Simulation summary

compound; space group; theory; volume in a learned potential, at its own relaxed structure [Å³ per atom]; formation energy in a learned potential, at its own relaxed structures [eV per atom]; energy above rivals in a learned potential, at its own relaxed structures [meV per atom]; lab value
sodium aluminum vanadium oxide (NaAl3V2O9); P-3; the learned potential PET-OMATPES, at its own relaxed structure and not DFT's; 9.59; -2.885; 46; -
GeNi2PSr2; Pnma; the learned potential PET-OMATPES, at its own relaxed structure and not DFT's; 21.05; -0.702; 61; -
BaAl2O4 (barium aluminate); I-42d; the learned potential PET-MAD, at its own relaxed structure and not DFT's; 14.30; -3.176; 161; "BaAl2O4 (P63): formation enthalpy -2324 kJ/mol (298 K, Kubaschewski's thermochemical tables); BaAl2O4 (P6322): volume 14.82 Å³/atom (diffraction)"
scandium iridium platinum germanide (Sc2IrPtGe2); Pnma; the learned potential PET-MAD, at its own relaxed structure and not DFT's; 16.96; -1.041; 61; -
AsGePSn; P4/nmm; the learned potential PET-MAD, at its own relaxed structure and not DFT's; 21.15; 0.084; 127; -
lithium uranium oxide (LiU2O6); P-3m1; the learned potential PET-OMATPES, at its own relaxed structure and not DFT's; 11.97; -3.056; 212; -
U2Os2Be; Immm; the learned potential PET-OMATPES, at its own relaxed structure and not DFT's; 17.89; -0.187; 89; -
Nd2Zn4Sb2As3; R-3m; the learned potential PET-OMat, at its own relaxed structure and not DFT's; 25.27; -0.569; 17; -
calcium osmium carbide (Ca2OsC); Immm; the learned potential PET-MAD, at its own relaxed structure and not DFT's; 23.62; -0.041; 98; -
lanthanum yttrium sulfide (La4YS); R-3m; the learned potential PET-MAD, at its own relaxed structure and not DFT's; 34.70; -0.655; 174; -
Ni3TiTe6; P-31c; the learned potential PET-OMATPES, at its own relaxed structure and not DFT's; 22.54; -0.362; 60; -
lithium rhodium iridium arsenide (LiRhIrAs); P4/nmm; the learned potential PET-MAD, at its own relaxed structure and not DFT's; 12.72; -0.420; 108; -
sodium lithium germanide (NaLi2Ge2); R-3m; the learned potential PET-MAD, at its own relaxed structure and not DFT's; 21.39; -0.235; 79; -